DFT results

Q: What does r2SCAN+U give for sigma-Ni2P2O7 [P21/c]?
A: The hole mass 13° off the a-axis is 5.1 m_0, the effective mass of holes at 13° to the ab-plane normal is 12 m_0 and the m*$_h$,b is 20 m_0.

Task: estimate the r2SCAN+rVV10 result for the (101) facet of Ba$_2$O [P4/nmm] (outermost layer Ba, subsurface O).
Answer: E$_{vac}$ − E$_F$ 2.28 eV

Q: What does r2SCAN+rVV10 give for InP(100) deposited on YCuO$_2$(11$\bar{2}$0)?
A: The work of interfacial separation is 1.13 J/m2, the minimum distance across the interface d$_{min}$ is 2.17 angstrom and the potential step due to the interface dipole is 1.44 eV.

Q: What does PET-OMat-S (machine-learned potential) give for Cu$_2$MgGeTe$_4$ [I$\bar{4}$2m] (at 2 GPa)?
A: The softest optical mode frequency at q = 0 (negative if unstable) is 38.82 cm⁻¹.

Task: estimate the r2SCAN+U result for FeMnF$_5$ [C2/c].
Answer: rms displacement of F along the a axis at 298 K 0.143 angstrom, rms displacement u$_{rms}$ of F along [010] at T = 298 K 0.140 angstrom and root mean square atomic displacement (F, ∥ c, 298 K) 0.162 angstrom

Q: What does r2SCAN give for IrLaBa$_2$O$_6$ [C2/m]?
A: The N(E$_F$) is 0.34 per eV per atom.

Task: estimate the r2SCAN+rVV10 result for the (211) facet of Sn$_2$CdMgP$_4$ [I$\bar{4}$].
Answer: specific surface energy 0.90 J/m2

Q: What does r2SCAN with HSE06 band edges give for AuCu on 4H-SiC(0001) (remark: this method failed its lab check)?
A: The E$_c$ − E$_F$ at the interface is 1.67 eV and the E$_F$ − E$_v$ at the interface is 1.46 eV.

Q: What does r2SCAN give for Ti$_8$C$_5$ [R$\bar{3}$m]?
A: The energy above the ground-state hull is 53 meV atom⁻¹, the cohesive energy E$_c$ is 6.63 eV/atom and the crystal density is 4.60 g/cm^3.

Q: What does r2SCAN give for Cu$_2$Pt$_5$Fe [I4/mmm]?
A: The spectral width of the indefinite-permittivity range is 0.00 eV and the mean interband ε″ (800–2500 nm) is 68.

Q: What does r2SCAN give for PdCo$_2$ [Fd$\bar{3}$m]?
A: The EFG tensor eigenvalue V$_{zz}$ for Co is -5.94 ×10²¹ V/m², the asymmetry parameter of the electric field gradient at Co is 0.00, the size of the Co NMR quadrupolar coupling C$_Q$ is 60.3 MHz, the highest NQR transition frequency for Co is 12.9 MHz and the EFG tensor eigenvalue V$_{zz}$ for Pd is 0.00 ×10²¹ V/m².

Q: What does PBEsol give for W2GeP [P4mm]?
A: The softest optical mode frequency at q = 0 (negative if unstable) is 142.1 cm⁻¹.

Q: What does r2SCAN give for Co$_9$WVTi [R3m]?
A: The net spin moment is 0.48 Bohr magnetons per atom.

Q: What does r2SCAN give for Nb2RuAu [P4/mmm]?
A: The color coordinate L* is 83, the CIE 1976 a* coordinate is 0.00, the colour coordinate b* is 4 and the C* (CIELAB color) is 4.

Q: What does r2SCAN + spin-orbit coupling give for PtRhCrV [I$\bar{4}$m2]?
A: The orbital moment of V for c-axis magnetisation is -0.005 Bohr magnetons and the orbital moment of V for a-axis magnetisation is -0.006 Bohr magnetons.

Task: estimate the r2SCAN+rVV10 result for amorphous TaTiBiTeO$_x$ (Ta:Ti:Bi:Te = 31:31:17:21) (remark: a learned potential made the glass).
Answer: mean Born effective charge of bismuth 4.55 e, mean Born effective charge of oxygen -2.54 e, mean Born effective charge of tantalum 6.24 e, mean Born effective charge of tellurium 4.43 e and mean Born effective charge of titanium 5.07 e

Q: What does r2SCAN+rVV10 give for Pb2As3O6Cl [Pnma]?
A: The average Pb vibrational frequency ω$_{av}$ is 75 cm⁻¹, the average As vibrational frequency ω$_{av}$ is 230 cm⁻¹, the average O vibrational frequency ω$_{av}$ is 417 cm⁻¹ and the average Cl vibrational frequency ω$_{av}$ is 114 cm⁻¹.

Q: What does r2SCAN give for scheelite SrWO4 [I41/a]?
A: The ΔE$_f$ is -2.89 eV/atom.
Experiment gives it a formation enthalpy of -393 kcal/mol (298 K).

Task: estimate the optB88-vdW result for LaCoO3 [R-3c] (remark: doubtful: it includes the strain energy of another functional's geometry).
Answer: ΔE$_f$ -2.60 eV/atom
Experiment gives LaCoO3 (R-3c) a formation enthalpy of -1232 kJ/mol (powder, 298.15 K, acid solution calorimetry).

Task: estimate the r2SCAN result for Ta3SbS8 [P63mc].
Answer: EFG tensor eigenvalue V$_{zz}$ for Ta -9.91 ×10²¹ V/m², asymmetry parameter of the electric field gradient at Ta 0.98, size of the Ta NMR quadrupolar coupling C$_Q$ 760 MHz, highest NQR transition frequency for Ta 146 MHz, EFG tensor eigenvalue V$_{zz}$ for Sb -3.20 ×10²¹ V/m² and asymmetry parameter of the electric field gradient at Sb 0.00

Task: estimate the r2SCAN result for AgLa$_3$GeS$_7$ [P6$_3$].
Answer: average electron effective mass 1.20 m_0

Q: What does r2SCAN give for Ir$_2$RuCo$_2$ [C2/m]?
A: The D(E$_F$) with spin-orbit interaction is 0.97 per eV per atom and the spin-orbit-corrected cohesive energy E$_{coh}$ is 5.55 eV/atom.

Task: estimate the r2SCAN result for RuNiYB$_2$ [I$\bar{4}$m2].
Answer: EFG tensor eigenvalue V$_{zz}$ for Y -9.11 ×10²¹ V/m², asymmetry parameter of the electric field gradient at Y 0.00, EFG tensor eigenvalue V$_{zz}$ for Ni 2.05 ×10²¹ V/m², asymmetry parameter of the electric field gradient at Ni 0.00, size of the Ni NMR quadrupolar coupling C$_Q$ 8.02 MHz and highest NQR transition frequency for Ni 4.01 MHz

Q: What does PBEsol give for RhFe$_3$Sb$_8$ [P2/m]?
A: The D(E) averaged from about 0.4 eV below to about 0.4 eV above E$_F$ is 0.610 states/eV per atom, the DOS spin polarization near E$_F$ is -1.96 % and the largest on-site spin moment is 0.465 Bohr magnetons.